Simulation summary

cubic yttrium magnesium sulfide Y6MgS8 (Fm-3m, no. 225) by r2SCAN meta-GGA → energy above the convex hull 0.0 meV per atom, cohesive energy 5.60 eV per atom, density of states at the Fermi energy 0.27 per eV per atom, bare electronic specific heat coefficient γ 9.4 mJ/(mol K²), density ρ 4.07 g/cm³
tetragonal intermetallic CaMgSn (P4/nmm, no. 129) by r2SCAN meta-GGA → lattice vibrational entropy at 50 K 11.7 J/(mol K), lattice vibrational entropy at 100 K 38.1 J/(mol K), lattice vibrational entropy at 200 K 79.8 J/(mol K), lattice vibrational entropy at 298 K 107.4 J/(mol K), lattice vibrational entropy at 600 K 158.4 J/(mol K), lattice vibrational entropy at 1000 K 196.2 J/(mol K)
NbPtAu (Cmcm) by PBEsol+DMFT → coefficient of the T-linear term in the electronic heat capacity 4.635 mJ/(mol K²)
lanarkite-type Pb2O(SeO4) by r2SCAN meta-GGA → constant-volume heat capacity at 50 K 62.4 J/(mol K), constant-volume heat capacity at 100 K 96.8 J/(mol K), constant-volume heat capacity at 200 K 137.6 J/(mol K), constant-volume heat capacity at 298 K 159.2 J/(mol K), constant-volume heat capacity at 600 K 185.6 J/(mol K), constant-volume heat capacity at 1000 K 194.4 J/(mol K)
orthorhombic copper manganese sulfide Cu2MnS3 (Cmc2_1, no. 36) by r2SCAN meta-GGA → energy above the convex hull 29 meV per atom, cohesive energy 3.86 eV per atom, density of states at the Fermi energy 0.45 per eV per atom, bare electronic specific heat coefficient γ 6.36 mJ/(mol K²), density ρ 4.22 g/cm³
triclinic silver gold bromide AgAuBr3 (P-1, no. 2) by r2SCAN+rVV10 → energy above the convex hull 78 meV per atom, cohesive energy 2.50 eV per atom, density of states at the Fermi energy 0.24 per eV per atom, bare electronic specific heat coefficient γ 2.80 mJ/(mol K²), density ρ 6.65 g/cm³, ΔH_f (incl. SOC) -0.204 eV per atom
La6AgTe8 (R-3) by r2SCAN+rVV10 → energy above the convex hull 119 meV per atom, cohesive energy 4.87 eV per atom, density of states at the Fermi energy 0.45 per eV per atom, bare electronic specific heat coefficient γ 15.8 mJ/(mol K²), density ρ 6.49 g/cm³, ΔH_f (incl. SOC) -1.622 eV per atom
rhombohedral copper platinum telluride Cu3Pt3Te8 (R-3m, no. 166) by r2SCAN+rVV10 → energy above the convex hull 66 meV per atom, cohesive energy 3.86 eV per atom, density of states at the Fermi energy 0.53 per eV per atom, bare electronic specific heat coefficient γ 17.4 mJ/(mol K²), density ρ 8.73 g/cm³, ΔH_f (incl. SOC) -0.219 eV per atom
melt-quenched amorphous Ge36S50Se14 by r2SCAN+rVV10 (remark: a learned potential made the glass) → vibrational entropy S_vib at 300 K 3.91 k_B per atom, energy of zero-point motion 39.0 meV per atom
braunite (Mn7SiO12) by r2SCAN+U, quasi-harmonic to first order, at constant pressure, with the electrons' part, if any → C_p(300 K) from r2SCAN+U 376 J/(mol K); vs expt.: heat capacity 380.8 J/(mol K) (298.15 K, evaluated compilation)
hexagonal niobium sulfide NbS2 (P6_3/mmc, no. 194), initial structure: P63/mmc by PBEsol+DMFT → coefficient of the T-linear term in the electronic heat capacity 5.229 mJ/(mol K²); vs expt.: NbS2 (phase not stated): Sommerfeld coefficient 10.71 mJ/(mol K²)
monoclinic La2PN (P2/c, no. 13) by r2SCAN meta-GGA → lattice vibrational entropy at 50 K 14.4 J/(mol K), lattice vibrational entropy at 100 K 42.8 J/(mol K), lattice vibrational entropy at 200 K 92.0 J/(mol K), lattice vibrational entropy at 298 K 126.8 J/(mol K), lattice vibrational entropy at 600 K 192.8 J/(mol K), lattice vibrational entropy at 1000 K 243.2 J/(mol K)